Simulation summary

According to r2SCAN, Y3IrAl3SnGe [P-6] has an E_above_hull of 33 meV/atom, a cohesive energy per atom of 5.07 eV/atom, a density of states at the Fermi energy of 0.24 per eV per atom, a bare electronic specific heat coefficient γ of 5.04 mJ/(mol K²), a mass density of 6.51 g/cm^3 and a formation energy with SOC of -0.913 eV/atom.

According to r2SCAN, La2Au3Si3 [Pmmn] has an E_above_hull of 2 meV/atom, a cohesive energy per atom of 4.81 eV/atom, a density of states at the Fermi energy of 0.39 per eV per atom, a bare electronic specific heat coefficient γ of 7.44 mJ/(mol K²), a mass density of 9.42 g/cm^3 and a formation energy with SOC of -0.821 eV/atom.

At the r2SCAN level, Sc3Mn2RhSi3 [Amm2] shows an E_above_hull of 3 meV/atom, a cohesive energy per atom of 5.06 eV/atom, a density of states at the Fermi energy of 0.45 per eV per atom, a bare electronic specific heat coefficient γ of 9.54 mJ/(mol K²) and a mass density of 4.88 g/cm^3.

At the r2SCAN+rVV10 level, AuBi [P63/mmc] shows an E_above_hull of 0.0 meV/atom, a cohesive energy per atom of 3.18 eV/atom, a density of states at the Fermi energy of 0.41 per eV per atom, a bare electronic specific heat coefficient γ of 1.92 mJ/(mol K²), a mass density of 13.37 g/cm^3 and a formation energy with SOC of 0.037 eV/atom.

According to r2SCAN, Pd6Cu5Te [Immm] has an E_above_hull of 23 meV/atom, a cohesive energy per atom of 4.02 eV/atom, a density of states at the Fermi energy of 0.32 per eV per atom, a bare electronic specific heat coefficient γ of 9.0 mJ/(mol K²), a mass density of 10.64 g/cm^3 and a formation energy with SOC of -0.153 eV/atom.

According to r2SCAN, Nb2Cr4Si3C3 [C2/c] has an E_above_hull of 82 meV/atom, a cohesive energy per atom of 5.59 eV/atom, a density of states at the Fermi energy of 0.54 per eV per atom, a bare electronic specific heat coefficient γ of 15.2 mJ/(mol K²) and a mass density of 6.31 g/cm^3.

According to r2SCAN, HoIr3B2 [P6/mmm] (remark: 4f levels left out) has an E_above_hull of 3 meV/atom, a density of states at the Fermi energy of 0.28 per eV per atom, a bare electronic specific heat coefficient γ of 3.90 mJ/(mol K²), a mass density of 15.91 g/cm^3 and a formation energy with SOC of -0.752 eV/atom.

At the r2SCAN level, CaGe3 [R-3m] shows an E_above_hull of 204 meV/atom, a cohesive energy per atom of 3.65 eV/atom, a density of states at the Fermi energy of 0.38 per eV per atom, a bare electronic specific heat coefficient γ of 3.60 mJ/(mol K²) and a mass density of 5.13 g/cm^3. As measured, CaGe3 (I4/mmm) has a Sommerfeld coefficient of 6.32 mJ/(mol K²) (from the heat capacity).